Calculated properties

With PBEsol+DMFT at 600 K with a fixed double counting, we obtain for orthorhombic FeCoB in Fmmm, No. 69 a magnetic ions' share of the states at the poorer edge of the gap by DMFT, taken as 0 if there is no gap or a wide band sets it of 0.00 % and an electronic heat capacity coefficient by DMFT of 39.96 mJ/(mol K²).

Calculations on monoclinic PtCo4Pd in P2/m, No. 10 (on the lattice of MnCo4Pd) with PBEsol+DMFT yield an electronic heat capacity coefficient γ of 112.38 mJ/(mol K²).

Calculations on orthorhombic Nb2TiMo in Cmm2, No. 35 (on the lattice of Nb2WMo) with PBEsol+DMFT yield an electronic heat capacity coefficient γ of 14.964 mJ/(mol K²).

With DFT (r2SCAN), we obtain for orthorhombic Pd5Pt in Cmmm, No. 65 an energy above hull of 4 meV/atom, a cohesive energy of 4.38 eV/atom, a states at Fermi level of 1.44 per eV per atom, an unenhanced Sommerfeld coefficient of 20.34 mJ/(mol K²), a density of 13.41 g/cm³ and a formation energy with spin-orbit coupling of -0.017 eV/atom.

With DFT (r2SCAN), we obtain for orthorhombic Al4SnO7 in Pmn21, No. 31 an isochoric heat capacity (50 K) of 30 J/(mol K), an isochoric heat capacity (100 K) of 77 J/(mol K), an isochoric heat capacity (200 K) of 151 J/(mol K), an isochoric heat capacity (298 K) of 200 J/(mol K), an isochoric heat capacity (600 K) of 265 J/(mol K) and an isochoric heat capacity (1000 K) of 286 J/(mol K).

With DFT (r2SCAN), we obtain for the CoSb3 intermetallic a volume change on forming from the elements of -11.9 %, a heat of formation of -57.6 kJ/mol, an energy above competing phases of -28.8 kJ/mol, a Young's modulus of 160 GPa, a bulk modulus of 92 GPa and a shear modulus of 66 GPa.

Calculations on orthorhombic Pd2Pt7GaSb2 in Cmmm, No. 65 with DFT (r2SCAN) yield an energy above hull of 79 meV/atom, a cohesive energy of 4.95 eV/atom, a states at Fermi level of 0.71 per eV per atom, an unenhanced Sommerfeld coefficient of 20.0 mJ/(mol K²), a density of 15.9 g/cm³ and a formation energy with spin-orbit coupling of -0.266 eV/atom.

Calculations on Zr2Pd2In in P42/mnm with DFT (r2SCAN) yield an energy above hull of 0.0 meV/atom, a cohesive energy of 5.12 eV/atom, a states at Fermi level of 0.58 per eV per atom, an unenhanced Sommerfeld coefficient of 6.90 mJ/(mol K²) and a density of 8.80 g/cm³.

Calculations on monoclinic Fe(SeO3)F in P21/c, No. 14 with r2SCAN+U yield an isochoric heat capacity (50 K) of 18.6 J/(mol K), an isochoric heat capacity (100 K) of 50.4 J/(mol K), an isochoric heat capacity (200 K) of 93.0 J/(mol K), an isochoric heat capacity (298 K) of 115.2 J/(mol K), an isochoric heat capacity (600 K) of 138.6 J/(mol K) and an isochoric heat capacity (1000 K) of 145.2 J/(mol K).

With DFT (r2SCAN), we obtain for tetragonal NaEuCu2F8 in I422, No. 97 a vibrational entropy (50 K) of 25 J/(mol K), a vibrational entropy (100 K) of 88 J/(mol K), a vibrational entropy (200 K) of 212 J/(mol K), a vibrational entropy (298 K) of 308 J/(mol K), a vibrational entropy (600 K) of 502 J/(mol K) and a vibrational entropy (1000 K) of 652 J/(mol K).

Calculations on delta-titanium hydride with PBEsol+DMFT at 600 K with a fixed double counting, paramagnetic yield a paramagnet's gap by DMFT of 0.0 eV, a mass enhancement by DMFT of 1.21, an electronic heat capacity coefficient γ by DMFT, per formula unit of 6.3 mJ/(mol K²), a largest instantaneous local moment along one axis by DMFT of 1.65 μB and a paramagnet's largest lasting local moment along one axis by DMFT of 0.17 μB. In the lab, it shows a band gap of 0 eV (metallic, no gap). In the lab, TiH2 (phase not stated) shows a Sommerfeld coefficient of 4.5 mJ/(mol K²).

With PBEsol+DMFT, we obtain for tetragonal HfCoPt2 in I4/mmm, No. 139 an electronic heat capacity coefficient γ of 60.00 mJ/(mol K²).

With DFT (r2SCAN), we obtain for orthorhombic TiRh2 in Cmmm, No. 65 an energy above hull of 28 meV/atom, a cohesive energy of 5.95 eV/atom, a states at Fermi level of 0.67 per eV per atom, an unenhanced Sommerfeld coefficient of 4.71 mJ/(mol K²) and a density of 9.87 g/cm³.

With DFT (r2SCAN), we obtain for hexagonal Cu2TiIn in P63/mmc, No. 194 an energy above hull of 48 meV/atom, a cohesive energy of 3.83 eV/atom, a states at Fermi level of 0.40 per eV per atom, an unenhanced Sommerfeld coefficient of 3.80 mJ/(mol K²) and a density of 7.80 g/cm³.

Calculations on ZrPd6Zn in P4/mmm with DFT (r2SCAN) yield an energy above hull of 9 meV/atom, a cohesive energy of 4.59 eV/atom, a states at Fermi level of 0.68 per eV per atom, an unenhanced Sommerfeld coefficient of 12.80 mJ/(mol K²) and a density of 10.79 g/cm³.

With DFT (r2SCAN), we obtain for orthorhombic Ba2Cu3As4 in Ibam, No. 72 an energy above hull of 0.0 meV/atom, a cohesive energy of 3.72 eV/atom, a states at Fermi level of 0.29 per eV per atom, an unenhanced Sommerfeld coefficient of 6.12 mJ/(mol K²) and a density of 6.36 g/cm³.

Calculations on monoclinic Fe2Pt in C2/m, No. 12 with DFT (r2SCAN) yield an energy above hull of 53 meV/atom, a cohesive energy of 5.20 eV/atom, a states at Fermi level of 0.66 per eV per atom, an unenhanced Sommerfeld coefficient of 4.65 mJ/(mol K²), a density of 12.84 g/cm³ and a formation energy with spin-orbit coupling of -0.189 eV/atom.

Calculations on Zn2Te3O8 in C2/c with DFT (r2SCAN) yield a vibrational entropy (50 K) of 31 J/(mol K), a vibrational entropy (100 K) of 94 J/(mol K), a vibrational entropy (200 K) of 208 J/(mol K), a vibrational entropy (298 K) of 302 J/(mol K), a vibrational entropy (600 K) of 499 J/(mol K) and a vibrational entropy (1000 K) of 656 J/(mol K). Measurements on it find a standard entropy of 299.3 J/(mol K) (powder, 298.15 K, relaxation calorimetry).

Calculations on Hf2Mo in I4/mmm (on the lattice of Ti2Mo) with PBEsol+DMFT yield an electronic heat capacity coefficient γ of 9.087 mJ/(mol K²).

Calculations on tetragonal Zr2NiRhCu2In2 in P-4m2, No. 115 with DFT (r2SCAN) yield an energy above hull of 30 meV/atom, a cohesive energy of 4.70 eV/atom, a states at Fermi level of 0.62 per eV per atom, an unenhanced Sommerfeld coefficient of 11.68 mJ/(mol K²) and a density of 8.93 g/cm³.

Calculations on orthorhombic magnesium selenate (MgSeO4) in Cmce, No. 64 with DFT (r2SCAN) yield an isochoric heat capacity (50 K) of 16.2 J/(mol K), an isochoric heat capacity (100 K) of 47.4 J/(mol K), an isochoric heat capacity (200 K) of 87.0 J/(mol K), an isochoric heat capacity (298 K) of 108.0 J/(mol K), an isochoric heat capacity (600 K) of 134.4 J/(mol K) and an isochoric heat capacity (1000 K) of 143.4 J/(mol K).

With r2SCAN, quasi-harmonic to first order, at constant pressure, with the electrons' part, if any, we obtain for cubic ScCo in Pm-3m, No. 221 a heat capacity at constant pressure at 300 K by r2SCAN of 47.4 J/(mol K).

Calculations on Tb3Ni13B2 in P6/mmm with DFT (r2SCAN) yield an energy above hull of 3 meV/atom, a states at Fermi level of 0.52 per eV per atom, an unenhanced Sommerfeld coefficient of 22.0 mJ/(mol K²), a density of 9.30 g/cm³ and a net moment without 4f moments of 0.00 μB per formula unit.

Calculations on orthorhombic SrZnSi2 in Pnma, No. 62 with DFT (r2SCAN) yield an energy above hull of 50 meV/atom, a cohesive energy of 3.51 eV/atom, a states at Fermi level of 0.13 per eV per atom, an unenhanced Sommerfeld coefficient of 1.20 mJ/(mol K²) and a density of 4.23 g/cm³.

Calculations on monoclinic YTlTe2 in C2/m, No. 12 with DFT (PBEsol) yield a mean linear thermal expansion coefficient at 300 K of 18.21 10⁻⁶/K, a mean Grüneisen parameter at 300 K of 1.580, a heat capacity at constant pressure at 300 K of 100.52 J/(mol K) and an entropy at 298.15 K of 198.52 J/(mol K).

With r2SCAN, harmonic, we obtain for orthorhombic ZnSnO2F2 in Pmma, No. 51 (element: Sn) a ratio of the lowest phonon gap's upper edge to its lower (1 if there is no gap) by r2SCAN of 1, a zero-point energy by r2SCAN of 59.4 meV per atom, a vibrational entropy at 298 K by r2SCAN of 128.4 J/(mol K), a mean frequency of Sn's vibrations by r2SCAN of 215 cm⁻¹, a mean force constant of Sn by r2SCAN of 434 N/m and a root-mean-square displacement of Sn along one axis at 0 K by r2SCAN of 0.0298 Å.

With PBEsol+DMFT, we obtain for tetragonal ZrTiSi in I4/mmm, No. 139 an electronic heat capacity coefficient γ of 8.259 mJ/(mol K²).

Calculations on Cu10Sn3 with Pt on 8 of 20 Cu sites with DFT (r2SCAN) (remark: it fails the test of stability) yield a volume change on forming from the elements of -7.85 %, a heat of formation of -0.2536 eV/atom and an energy above competing phases of 0.1041 eV/atom.

With harmonic phonons in HSE06 (with PBEsol+U's Born charges), we obtain for monoclinic Sr2MnTaO6 in C2/m, No. 12 a vibrational entropy at 298 K by HSE06 of 226 J/(mol K), a harmonic heat capacity at 298 K by HSE06 of 200 J/(mol K), a ratio of the lowest phonon gap's upper edge to its lower (1 if there is no gap) by HSE06 of 1.09, a highest phonon at Γ without the LO shift by HSE06 of 855 cm⁻¹, a most imaginary phonon (negative, or 0 if there is none) by HSE06 of 0 cm⁻¹ and a lowest optical phonon at Γ (negative if imaginary) by HSE06 of 41 cm⁻¹.

Calculations on orthorhombic Sr2Au3Ga in Fmmm, No. 69 with DFT (r2SCAN) yield an energy above hull of 16 meV/atom, a cohesive energy of 3.53 eV/atom, a states at Fermi level of 0.57 per eV per atom, an unenhanced Sommerfeld coefficient of 8.10 mJ/(mol K²), a density of 9.11 g/cm³ and a formation energy with spin-orbit coupling of -0.751 eV/atom.

Calculations on Ca2FeRhSn4 in Amm2 with DFT (r2SCAN) yield an energy above hull of 101 meV/atom, a cohesive energy of 3.87 eV/atom, a states at Fermi level of 0.36 per eV per atom, an unenhanced Sommerfeld coefficient of 6.72 mJ/(mol K²), a density of 6.59 g/cm³ and a formation energy with spin-orbit coupling of -0.452 eV/atom.

Calculations on rhombohedral K4La3NpSe8 in R-3m, No. 166 with r2SCAN+rVV10 yield an isochoric heat capacity (50 K) of 176 J/(mol K), an isochoric heat capacity (100 K) of 314 J/(mol K), an isochoric heat capacity (200 K) of 374 J/(mol K), an isochoric heat capacity (298 K) of 387 J/(mol K), an isochoric heat capacity (600 K) of 397 J/(mol K) and an isochoric heat capacity (1000 K) of 398 J/(mol K).